ZrPbO₃ (No. 161) by HSE06 → computed band gap 4.1 eV
SnSSe (No. 109), +0.5% uniaxial deformation along [110] by HSE06 → computed band gap 1.4 eV; vs experiment: SnSSe (alloy, P-3m1): band gap 1.59 eV (nanostructure, diffuse reflectance)
AlN (No. 212) by HSE06 → computed band gap 1.6 eV; vs experiment: AlN (phase not stated): band gap 6.2 eV (extrapolated to 0 K, Varshni fit)
Sc4Cu3Al (P4/mmm) by r2SCAN → computed band gap 0.0 eV
ReMnF₆ (No. 148) by r2SCAN+U → computed band gap 2.6 eV
M'-YTaO4 (P2/c), +3% shear strain between [010] and [100] by HSE06 → computed band gap 5.8 eV; vs experiment: unstrained YTaO4 (P2/c): band gap 5.1 eV (powder, absorption edge and luminescence excitation)
Au₂Zr (No. 139), (110) surface plane, film thickness 7.5 Å by LDA → computed band gap 0.0 eV
PdSrAs (No. 194) by OFR2 → computed band gap 0.0 eV
W₅SiN₆ (No. 156) by rVV10 → computed band gap 0.0 eV
orthorhombic CoP by PBEsol → computed band gap 0.0 eV
GaAuS₂ (No. 122) by PBEsol → computed band gap 0.0 eV
TlSe-type GaInTe₂ (No. 140), without spin polarization by r2SCAN → computed band gap 0.1 eV